Calculated properties

Compound & Space group & System & Method & Remark & Result & measured \\
\hline
TlEu2Se3 & Immm & - & r2SCAN+rVV10 & - & distance to the convex hull 5 meV atom⁻¹; E_coh 4.28 eV/atom; N(EF) 1.15 per eV per atom; bare Sommerfeld coefficient 16.26 mJ/(mol K²); density 7.15 g/cm^3; formation enthalpy with spin-orbit coupling -1.726 eV/atom & - \\
CrNbTe5 & P21/m & - & r2SCAN+rVV10 & - & distance to the convex hull 3 meV atom⁻¹; E_coh 3.72 eV/atom; N(EF) 0.16 per eV per atom; bare Sommerfeld coefficient 2.59 mJ/(mol K²); density 6.74 g/cm^3; formation enthalpy with spin-orbit coupling -0.421 eV/atom & - \\
Fe5Ni4 & I4/mmm & - & DFT (r2SCAN) & - & distance to the convex hull 43 meV atom⁻¹; E_coh 4.71 eV/atom; N(EF) 0.43 per eV per atom; bare Sommerfeld coefficient 9.18 mJ/(mol K²); density 8.37 g/cm^3 & - \\
chalcopyrite lithium gallium telluride (LiGaTe2) & - & - & r2SCAN+rVV10, harmonic, at constant volume & - & harmonic heat capacity CV at 298 K (r2SCAN) 92.8 J/(mol K) & - \\
Sc₃Au₄In & P4/mmm & - & DFT (r2SCAN) & - & distance to the convex hull 77 meV atom⁻¹; E_coh 4.29 eV/atom; N(EF) 0.49 per eV per atom; bare Sommerfeld coefficient 9.36 mJ/(mol K²); density 11.14 g/cm^3; formation enthalpy with spin-orbit coupling -0.790 eV/atom & - \\
Ti₂NbC₃ & Pnma & - & r2SCAN+DMFT at 600 K with a fixed double counting & - & percentage of magnetic-ion-derived states at the poorer edge of the DMFT gap Eg, reported as 0 if Eg is zero or set by a wide band 0.00 %; electronic heat capacity coefficient by DMFT 3.6 mJ/(mol K²) & - \\
Sc₄PdZn₃ & P4/mmm & - & DFT (r2SCAN) & - & distance to the convex hull 0.0 meV atom⁻¹; E_coh 3.61 eV/atom; N(EF) 0.70 per eV per atom; bare Sommerfeld coefficient 13.20 mJ/(mol K²); density 5.47 g/cm^3 & - \\
GdY₂Pd₃In₃ & Amm2 & - & DFT (r2SCAN) & - & distance to the convex hull 0.0 meV atom⁻¹; E_coh 4.42 eV/atom; N(EF) 0.67 per eV per atom; bare Sommerfeld coefficient 14.13 mJ/(mol K²); density 8.41 g/cm^3 & - \\
Co₃Pt₃Ni₂ & Immm & - & PBEsol+DMFT & - & electronic specific-heat coefficient γ 137.12 mJ/(mol K²) & - \\
MnAu3Zn & P21/m & - & DFT (r2SCAN) & - & distance to the convex hull 21 meV atom⁻¹; E_coh 3.25 eV/atom; N(EF) 0.27 per eV per atom; bare Sommerfeld coefficient 3.25 mJ/(mol K²); density 14.44 g/cm^3; formation enthalpy with spin-orbit coupling -0.263 eV/atom & - \\
Ta₂Mn₃Al & P4/mmm & under biaxial strain of -1.2% in the (110) plane & PBEsol+DMFT & - & electronic specific-heat coefficient γ 29.604 mJ/(mol K²) & - \\
ScAgAu₄ & C2/m & - & DFT (r2SCAN) & - & distance to the convex hull 71 meV atom⁻¹; E_coh 3.85 eV/atom; N(EF) 0.40 per eV per atom; bare Sommerfeld coefficient 5.70 mJ/(mol K²); density 14.41 g/cm^3; formation enthalpy with spin-orbit coupling -0.423 eV/atom & - \\
TaNiGa & P6̄m2 & (112̄0) surface plane, film thickness 8.2 Å & PBEsol+DMFT & - & electronic specific-heat coefficient γ 7.800 mJ/(mol K²) & - \\
(ClO₂)BF₄ & Cc & - & r2SCAN+rVV10 & - & lattice vibrational entropy at 50 K 22.4 J/(mol K); lattice vibrational entropy at 100 K 64.0 J/(mol K); lattice vibrational entropy at 200 K 130.4 J/(mol K); lattice vibrational entropy at 298 K 180.8 J/(mol K); lattice vibrational entropy at 600 K 291.2 J/(mol K); lattice vibrational entropy at 1000 K 384.0 J/(mol K) & - \\
CaFeGe₂ & P2₁/m & - & DFT (r2SCAN) & - & distance to the convex hull 100 meV atom⁻¹; E_coh 3.96 eV/atom; N(EF) 0.31 per eV per atom; bare Sommerfeld coefficient 2.92 mJ/(mol K²); density 5.25 g/cm^3 & - \\
Ti₆In₂O & P3̄m1 & P3̄m1 starting geometry & PBEsol+DMFT & - & electronic specific-heat coefficient γ 31.887 mJ/(mol K²) & - \\
Ca₈PtAg₂ & C2/m & - & DFT (r2SCAN) & - & distance to the convex hull 62 meV atom⁻¹; E_coh 2.85 eV/atom; N(EF) 0.84 per eV per atom; bare Sommerfeld coefficient 21.7 mJ/(mol K²); density 3.57 g/cm^3; formation enthalpy with spin-orbit coupling -0.295 eV/atom & - \\
Sc6As2SeS3 & C2/m & - & DFT (r2SCAN) & - & distance to the convex hull 18 meV atom⁻¹; E_coh 5.35 eV/atom; N(EF) 0.42 per eV per atom; bare Sommerfeld coefficient 11.9 mJ/(mol K²); density 4.32 g/cm^3 & - \\
SrCa2LaNi & P4/mmm & -0.75% biaxial strain in the (100) plane & PBEsol+DMFT & - & electronic specific-heat coefficient γ 7.275 mJ/(mol K²) & - \\
niobium diselenide (NbSe₂) & R3̄m & - & PBEsol+DMFT & - & electronic specific-heat coefficient γ 5.199 mJ/(mol K²) & NbSe2 (P63/mmc): Sommerfeld coefficient = 19.08 mJ/(mol K²) (from 0.6 to 10 K, by relaxation calorimetry, on a single crystal) \\
CuZn₂Ga₈ & C2/m & - & DFT (r2SCAN) & - & distance to the convex hull 94 meV atom⁻¹; E_coh 2.62 eV/atom; N(EF) 0.26 per eV per atom; bare Sommerfeld coefficient 6.6 mJ/(mol K²); density 6.47 g/cm^3 & - \\
Th2AlSi2 & Immm & - & DFT (r2SCAN) & - & distance to the convex hull 0.0 meV atom⁻¹; E_coh 5.62 eV/atom; N(EF) 0.50 per eV per atom; bare Sommerfeld coefficient 5.95 mJ/(mol K²); density 8.13 g/cm^3; formation enthalpy with spin-orbit coupling -0.670 eV/atom & - \\
Zn₅Al₇ & Pmm2 & - & DFT (r2SCAN) & - & distance to the convex hull 36 meV atom⁻¹; E_coh 2.67 eV/atom; N(EF) 0.33 per eV per atom; bare Sommerfeld coefficient 9.4 mJ/(mol K²); density 4.63 g/cm^3 & - \\
YTiInAl & P4mm & - & PBEsol+DMFT & not the ground state & electronic specific-heat coefficient γ 20.716 mJ/(mol K²) & - \\